[DFT-r2SCAN] YCoH3 (space group Cmcm): volume per atom = 9.3 Å3/atom
[r²SCAN+rVV10] GaThI (space group P-3m1): volume per atom = 30.1 Å3/atom
[AM05] NaCl, at a pressure of 8 GPa: volume per atom = 18.6 Å3/atom [experimental value: NaCl (Fm-3m) at ambient pressure: volume = 22.19 Å³/atom (diffraction)]
[DFT-r2SCAN] RbIrF7 (space group P-1): volume per atom = 15.8 Å3/atom
[r²SCAN+rVV10] SrEuZr2O6 (space group R32): volume per atom = 13.8 Å3/atom
[PBE+D3(BJ)] BaZn (space group Pm-3m): volume per atom = 32.5 Å3/atom
[GFN1-xTB (tight binding)] RuO2 (space group P42/mnm), +1.5% biaxial strain in the (001) plane: volume per atom = 10.8 Å3/atom [experimental value: unstrained RuO2 (P42/mnm): volume = 10.46 Å³/atom (diffraction)]
[PET-OMAD-S (machine-learned potential)] HfWO5 (space group Cm), (100)-plane biaxial strain: -0.5%: volume per atom = 14.0 Å3/atom
[DFT-r2SCAN] Cu(AsF6)F (space group Imma): volume per atom = 14.0 Å3/atom
[rev-vdW-DF2] BaPbF4 (space group P4/nmm): volume per atom = 17.7 Å3/atom
[DFT-r2SCAN] KCr2OsO6 (space group C2221): volume per atom = 14.6 Å3/atom
[MS2] rock-salt ZrN (space group Fm-3m), at 10 GPa: volume per atom = 11.5 Å3/atom [experimental value: ZrN (Fm-3m) at ambient pressure: volume = 11.99 Å³/atom (diffraction)]
[DFT-r2SCAN] Be4MoN4 (space group P63/mmc): volume per atom = 7.8 Å3/atom
[DFT-PBEsol] Pb2DyTaO6 (space group R3): volume per atom = 14.4 Å3/atom
[DFT-r2SCAN] Na2Cu2Si4O11 (space group P-1): volume per atom = 13.8 Å3/atom [experimental value: volume = 13.62 Å³/atom (298 K, diffraction)]
[r²SCAN+rVV10] LiInI (space group P4/nmm): volume per atom = 27.1 Å3/atom